Computed values

r²SCAN+rVV10 run on R3m NiS(02-21) on Pa-3 PtAs2(110) (remark: this method failed a lab check: work of separation) finished: work of separation = 1.51 J/m²
r²SCAN with spin–orbit coupling run on wurtz-stannite Ag2CdSiS4, mobile holes (h⁺) finished: Seebeck coefficient at 600 K (doping 1e+18 per cm³) = 628 μV/K, Seebeck coefficient at 600 K (doping 1e+19 per cm³) = 430 μV/K, Seebeck coefficient at 600 K (doping 1e+20 per cm³) = 242 μV/K, Seebeck coefficient at 600 K (doping 1e+21 per cm³) = 98 μV/K
r²SCAN+rVV10 run on Y4SnSe2S (Imma, #74) finished: colour CIELAB (L*) = 64, colour CIELAB (a*) = 1, colour CIELAB (b*) = -2, colour CIELAB (C*) = 2
r²SCAN+U run on Sr2MoO4 (Immm, #71) finished: elastic constant (C11) = 333 GPa, elastic constant (C12) = 55.9 GPa, elastic constant (C13) = 79.5 GPa, elastic constant (C22) = 260 GPa, elastic constant (C23) = 86.2 GPa, elastic constant (C33) = 244 GPa
r²SCAN run on La6MnGe2S14 (P3), at 600 K finished: frequency below which heat is carried in 100 nm grains (50%) = 39 cm-1, frequency below which heat is carried in 100 nm grains (90%) = 71 cm-1
GGA-PBEsol run on Au3CuIn2 (P4mm, #99), gallium at the indium position (Ga_In) (next to 6 Au and 4 Cu), 1 in 8 finished: substitution energy = -0.06 eV
r²SCAN+U run on Cr2SnTeO8 (Cmmm, #65), at 600 K finished: median free path (heat carriers) = 40 nm, median speed (heat carriers) = 4.0 km/s, median lifetime (heat carriers) = 8.3 ps
r²SCAN+rVV10 run on C6H10CuN8O6 (P-1, #2) finished: mean Bader basin volume (Cu) = 13.1 Å³, mean Bader basin volume (C) = 4.0 Å³, mean Bader basin volume (O) = 17.0 Å³, mean Bader basin volume (N) = 13.9 Å³, mean Bader basin volume (H) = 2.7 Å³
optPBE-vdW run on Sr2CaMgCu4P4 (C2/m, #12) finished: density of states within about 0.4 eV of the Fermi level = 0.129 states/eV per atom
Boltzmann equation in r²SCAN+U, with Te's mass set to 53 run on NiTiTeO6 (P42nm), temperature: 300, mass of: Te, mass: 53.0 finished: mean width of the phonons, as a share of their frequency, at 300 K by the Boltzmann equation in r2SCAN+U, with one element's mass changed = 1.14 %, share of the lattice thermal conductivity that is tunnelling between modes at 300 K by the Boltzmann equation in r2SCAN+U, with one element's mass changed = 2.63 %, share of the heat-carrying phonons' scattering that is by four-phonon collisions at 300 K by the Boltzmann equation in r2SCAN+U, with one element's mass changed = 3.3 %, free path beyond which half of the heat is carried at 300 K by the Boltzmann equation in r2SCAN+U, with one element's mass changed = 60.8 nm
r²SCAN+rVV10 shifted to the HSE06 gap run on Sr2SiTe2Se2 (P21/m) finished: calculated onset above band gap = 0.97 eV, onset of direct absorption at 10 per μm = 2.93 eV, direct absorption at 589 nm = 0.19 per μm, efficiency of an ideal solar cell 0.5 μm thick by direct absorption = 8.4 %
r²SCAN run on Mg7In2Ga2 (C2/m, #12), thallium at the indium position (Tl_In), 1 in 6 finished: density of states within about 0.4 eV of the Fermi level = 0.333 states/eV per atom
r²SCAN run on YNi2Ga5 (Immm, #71) finished: resistivity times mean free path along worst axis = 16.7 ×10⁻¹⁶ Ω m²
r²SCAN with spin–orbit coupling run on Sc2O2S (P-3m1, #164), n-type carriers finished: Seebeck coefficient at 600 K (doping 1e+18 per cm³) = -621 μV/K, Seebeck coefficient at 600 K (doping 1e+19 per cm³) = -423 μV/K, Seebeck coefficient at 600 K (doping 1e+20 per cm³) = -231 μV/K, Seebeck coefficient at 600 K (doping 1e+21 per cm³) = -80 μV/K
r²SCAN+rVV10 run on C18H17NO (P-1, #2) finished: mean electron mass = 2.90 m_e
PET-OMat-S+D3(BJ) (machine-learned potential) run on CaSnO3 (Cmcm, #63), +2% uniaxial strain along [100] finished: volume = 12.5 Å³/atom; vs observed: unstrained CaSnO3 (Pm-3m): volume = 10.97 Å³/atom (diffraction)